r2SCAN meta-GGA predicts that Tm2O2(CN2) in P-3m1, trigonal has an elastic constant C11 of 210 GPa, an elastic constant C12 of 104 GPa, an elastic constant C13 of 96.8 GPa, an elastic constant C33 of 276 GPa, an elastic constant C44 of 9.5 GPa and an elastic constant C14 of -3.7 GPa.
r2SCAN meta-GGA gives Ag2MoTe4O12 in C2/c an elastic constant C46 of -5.8 GPa.
r2SCAN meta-GGA gives Zr2Co5AlB2 in P4/mbm, tetragonal an elastic constant C11 of 356 GPa, an elastic constant C12 of 118 GPa, an elastic constant C13 of 144 GPa, an elastic constant C33 of 312 GPa, an elastic constant C44 of 139 GPa and an elastic constant C66 of 124 GPa.
r²SCAN+U gives Mn2(HPO3)F2 in Pnma, orthorhombic an elastic constant C11 of 111 GPa, an elastic constant C12 of 40.1 GPa, an elastic constant C13 of 43.1 GPa, an elastic constant C22 of 151 GPa, an elastic constant C23 of 44.3 GPa and an elastic constant C33 of 80.1 GPa.
r2SCAN meta-GGA predicts that Ni6Si2P in P-62m, hexagonal has an elastic constant C11 of 328 GPa, an elastic constant C12 of 156 GPa, an elastic constant C13 of 198 GPa, an elastic constant C33 of 209 GPa and an elastic constant C44 of 116 GPa.
r2SCAN meta-GGA gives Ba4MgAu3 in Pmm2, orthorhombic an elastic constant C44 of 8.8 GPa, an elastic constant C55 of 11.5 GPa and an elastic constant C66 of 12.7 GPa.
r2SCAN meta-GGA gives Ba2LaNbO6 in Fm-3m, cubic an elastic constant C11 of 261 GPa, an elastic constant C12 of 69.1 GPa and an elastic constant C44 of 26.9 GPa.
r²SCAN+rVV10 gives C28H38Cl2Cu2N2P2PtS2 in P-1, triclinic an elastic constant C11 of 18.0 GPa, an elastic constant C12 of 9.5 GPa, an elastic constant C13 of 6.4 GPa, an elastic constant C22 of 21.7 GPa, an elastic constant C23 of 10.1 GPa and an elastic constant C33 of 17.1 GPa.
r²SCAN+U gives MnTaO4 in P-1 an elastic constant C45 of -1.1 GPa, an elastic constant C46 of 4.3 GPa and an elastic constant C56 of 4.2 GPa.
r2SCAN meta-GGA predicts that Pt2ZnAl3 in Pmc2_1, orthorhombic has an elastic constant C44 of 59.2 GPa, an elastic constant C55 of 92.4 GPa and an elastic constant C66 of 91.9 GPa.
r2SCAN meta-GGA predicts that LaPdGe2 in Cmcm, orthorhombic has an elastic constant C11 of 137 GPa, an elastic constant C12 of 77.8 GPa, an elastic constant C13 of 56.0 GPa, an elastic constant C22 of 158 GPa, an elastic constant C23 of 81.0 GPa and an elastic constant C33 of 155 GPa.
r²SCAN+rVV10 gives CsSmCdTe3 in Cmcm, orthorhombic an elastic constant C11 of 49.6 GPa, an elastic constant C12 of 13.1 GPa, an elastic constant C13 of 9.9 GPa, an elastic constant C22 of 25.7 GPa, an elastic constant C23 of 9.4 GPa and an elastic constant C33 of 62.5 GPa.
r2SCAN meta-GGA gives Sc2Ti2C3 in C2/m an elastic constant C44 of 103 GPa, an elastic constant C55 of 107 GPa, an elastic constant C66 of 109 GPa, an elastic constant C15 of -5.7 GPa, an elastic constant C25 of -2.2 GPa and an elastic constant C35 of 14.1 GPa.
r2SCAN meta-GGA predicts that AlW4Se8 in F-43m, cubic has an elastic constant C11 of 150 GPa, an elastic constant C12 of 62.1 GPa and an elastic constant C44 of 60.1 GPa.
r2SCAN meta-GGA predicts that Nb3Mn2Ru in P4/mmm, tetragonal has an elastic constant C11 of 411 GPa, an elastic constant C12 of 150 GPa, an elastic constant C13 of 154 GPa, an elastic constant C33 of 417 GPa, an elastic constant C44 of 75.3 GPa and an elastic constant C66 of 78.8 GPa.
r2SCAN meta-GGA predicts that La2IrGa2 in C2/m, monoclinic has an elastic constant C44 of 28.1 GPa, an elastic constant C55 of 34.9 GPa, an elastic constant C66 of 17.6 GPa, an elastic constant C15 of -3.3 GPa, an elastic constant C25 of -4.1 GPa and an elastic constant C35 of -12.9 GPa.
r2SCAN meta-GGA predicts that Ca2Ir2ZnGa3 in Cm has an elastic constant C46 of 4.7 GPa.
r2SCAN meta-GGA predicts that Ni2Pt6Ga in C2/m, monoclinic has an elastic constant C11 of 306 GPa, an elastic constant C12 of 196 GPa, an elastic constant C13 of 157 GPa, an elastic constant C22 of 303 GPa, an elastic constant C23 of 187 GPa and an elastic constant C33 of 345 GPa.
r²SCAN+rVV10 gives C12H12Cl4N2O2Pu in P-1, triclinic an elastic constant C11 of 38.3 GPa, an elastic constant C12 of 15.3 GPa, an elastic constant C13 of 16.0 GPa, an elastic constant C22 of 26.5 GPa, an elastic constant C23 of 17.1 GPa and an elastic constant C33 of 24.6 GPa.
r2SCAN meta-GGA predicts that Rb2RuO4 in Pnma, orthorhombic (remark: elastically unstable) has an elastic constant C11 of 55.7 GPa, an elastic constant C12 of 14.6 GPa, an elastic constant C13 of 16.0 GPa, an elastic constant C22 of 34.8 GPa, an elastic constant C23 of 16.0 GPa and an elastic constant C33 of 40.2 GPa.
r2SCAN meta-GGA predicts that YScCr2B8 in Pmc21 has an elastic constant C44 of 246 GPa, an elastic constant C55 of 208 GPa and an elastic constant C66 of 205 GPa.
r²SCAN+rVV10 predicts that SrLa5Se8 in I-4, tetragonal has an elastic constant C16 of 1.4 GPa.
r2SCAN meta-GGA gives SrB4S7 in Pmn2_1, orthorhombic an elastic constant C11 of 126 GPa, an elastic constant C12 of 40.7 GPa, an elastic constant C13 of 32.1 GPa, an elastic constant C22 of 157 GPa, an elastic constant C23 of 21.4 GPa and an elastic constant C33 of 166 GPa.
r2SCAN meta-GGA predicts that Zr4CuC2N in R-3m, rhombohedral has an elastic constant C11 of 367 GPa, an elastic constant C12 of 91.5 GPa, an elastic constant C13 of 123 GPa, an elastic constant C33 of 247 GPa, an elastic constant C44 of 115 GPa and an elastic constant C14 of -22.6 GPa.
r2SCAN meta-GGA gives CdGaON in Pca21 an elastic constant C44 of 44.6 GPa, an elastic constant C55 of 55.3 GPa and an elastic constant C66 of 43.0 GPa.
r²SCAN+rVV10 predicts that Sr2IrC in Immm, orthorhombic has an elastic constant C11 of 343 GPa, an elastic constant C12 of 4.9 GPa, an elastic constant C13 of 2.4 GPa, an elastic constant C22 of 73.2 GPa, an elastic constant C23 of 11.9 GPa and an elastic constant C33 of 32.5 GPa.
r2SCAN meta-GGA predicts that ScPd4Au4 in I4/mmm, tetragonal has an elastic constant C11 of 244 GPa, an elastic constant C12 of 107 GPa, an elastic constant C13 of 138 GPa, an elastic constant C33 of 198 GPa, an elastic constant C44 of 67.6 GPa and an elastic constant C66 of 35.1 GPa.
r2SCAN meta-GGA predicts that LaTiSi3 in P6_3/mmc, hexagonal has an elastic constant C11 of 231 GPa, an elastic constant C12 of 68.9 GPa, an elastic constant C13 of 41.3 GPa, an elastic constant C33 of 187 GPa and an elastic constant C44 of 70.1 GPa.
r²SCAN+rVV10 gives rock-salt PbSe an elastic constant C11 of 139 GPa, an elastic constant C12 of 12.4 GPa and an elastic constant C44 of 17.9 GPa. Experiment gives it a C11 of 117.8 GPa (cubic, single crystal, 298 K), a C12 of 19.3 GPa (300 K) and a C44 of 15.53 GPa (cubic, single crystal, 298 K).
r2SCAN meta-GGA gives Mn2Pt4Cu3 in C2/m, monoclinic an elastic constant C46 of 4.3 GPa.
r²SCAN+rVV10 predicts that C7H14N4O5S in P1, triclinic has an elastic constant C44 of 17.1 GPa, an elastic constant C55 of 14.8 GPa, an elastic constant C66 of 18.9 GPa, an elastic constant C14 of 5.6 GPa, an elastic constant C15 of 5.5 GPa and an elastic constant C16 of 10.8 GPa.
r2SCAN meta-GGA predicts that CaZn6Ga2 in P4/mmm, tetragonal has an elastic constant C11 of 144 GPa, an elastic constant C12 of 13.2 GPa, an elastic constant C13 of 60.1 GPa, an elastic constant C33 of 112 GPa, an elastic constant C44 of 42.6 GPa and an elastic constant C66 of 24.8 GPa.